Experiment gives Fe2HoBaO5 (P4/mmm) a volume of 12.95 Å³/atom (diffraction). DFT-PBE predicts that Fe₂HoBaO₅ (P4/mmm, #123) has a V/N of 12.8 A^3/atom.